alpha-Mg3Bi2 (space group P-3m1), Mg 2p3/2 core level by HSE06 -> binding energy relative to the valence band maximum 50.61 eV
thorium tantalum nitride ThTaN₃ (space group No. 221) by r2SCAN -> shear modulus μ 151 GPa, tensile modulus 379 GPa, Poisson's ratio ν 0.26, ρ_calc 11.4 g/cm^3, bulk modulus under hydrostatic loading 259 GPa, Ranganathan–Ostoja-Starzewski anisotropy index 0.24
rubidium calcium copper fluoride RbCaCuF₆ (space group No. 74) by HSE06 -> calculated min. direct gap 3.60 eV
Si₆₃C (space group No. 215), no spin by HSE06 -> enthalpy of formation 0.02 eV/atom
L12-ordered Pt₃Cr by HSE06 -> electronic DOS in a window of about ±0.2 eV centered on the Fermi energy 0.998 states/eV per atom, spin polarization P close to the Fermi level 45.39 %, maximum atom-resolved spin moment 3.483 μB; vs expt.: ordered moment = 2.22 μB (for Cr, 300 K, ordered alloy)
monoclinic HfO2 (space group P21/c), N on O's site next to N on O's site by HSE06 (remark: shallow levels aren't counted) -> most negative stable charge state -2 e
hexagonal MoTe₂(0001) covered by PbZrO₃(011) by r2SCAN+rVV10 with HSE06 band edges -> valence band offset ΔEv (positive if lower in MoTe₂) -1.58 eV, conduction band offset ΔEc (positive if lower in MoTe₂) 0.75 eV
ZnSrOSe (space group No. 186) by r2SCAN+U ΔSCF, scaled to measurement -> estimated energy of the first Ce³⁺ 4f–5d absorption band 3.29 eV
CaYAu6 (space group C2/m) by r2SCAN -> free-carrier plasma frequency 5.66 eV, √⟨v_F²⟩ 8.23 ×10⁵ m/s, ρλ 13.3 ×10⁻¹⁶ Ω m², lowest plasma frequency ωp 5.29 eV, largest principal value of ωp 5.88 eV, resistivity scaling figure of merit ρλ for the best axis 12.5 ×10⁻¹⁶ Ω m²
InGa2N3 (space group Cmc21) by r2SCAN -> main Raman peak position 557 cm⁻¹, percent of the area under the Raman spectrum due to the strongest band 29, absolute Raman scattering efficiency of the strongest line 180 ×10⁻⁹ per cm per sr, total Raman efficiency S_tot 620 ×10⁻⁹ per cm per sr, average electronic dielectric constant 6.14; vs expt.: InGa2N3 (alloy, P63mc): electronic permittivity = 5.48 (film, NIR-UV spectroscopic ellipsometry)
L21 AlCo₂Ti, +1% uniaxial strain along [001] by PBEsol+DMFT -> maximum long-time d-shell magnetic moment in the paramagnetic phase 0.336 μB, largest instantaneous d-shell magnetic moment 1.583 μB, quasiparticle mass enhancement factor m*/mb 1.637
Rh₂O₃(II), Mn dopant on a Rh site (Mn_Rh), in the growth that favours it most by r2SCAN with HSE06 band edges (remark: further charges may be stable) -> formation energy (EF = Eg/2) 0.33 eV
YScPdPt intermetallic (space group No. 216) by r2SCAN -> Y-4d N(EF) per eV per Y atom 0.58, Sc-3d N(EF) per eV per Sc atom 0.65, Pd-4d N(EF) per eV per Pd atom 0.21, Pt-5d N(EF) per eV per Pt atom 0.20
LiAgB₂F₈ (space group No. 164) by r2SCAN -> CBM effective mass 0.87 m₀
calcium copper fluoride CaCu₂F₉ (space group No. 150) by r2SCAN shifted to the HSE06 gap -> refractive index at 589 nm (E ⊥ c) 1.87, refractive index at 589 nm for light polarized along c 2.08
Ti₂Bi intermetallic (space group No. 63) by r2SCAN -> N(EF) with SOC 0.77 per eV per atom